Simulation summary

Crystal; Space group; Theory; Poisson's ratio from the Hill-averaged bulk and shear moduli; Polycrystalline longitudinal elastic wave velocity vl [km/s]; Polycrystalline shear wave velocity [km/s]; Elastic Debye temperature θD [K]; experiment
CsCl-type cesium bromide; Pm-3m; LDA; 0.258; 2.750; 1.570; 157.8; Poisson's ratio 0.27 (isotropic value compiled from measured elastic data), longitudinal speed of sound 2.464 km/s (CsCl structure, polycrystal, derived from elastic constants and density, VRH average), transverse speed of sound 1.408 km/s (CsCl type, single crystal, 298 K, Hill average of single-crystal constants, ultrasonic pulse), Debye temperature 136 K (from elastic constants)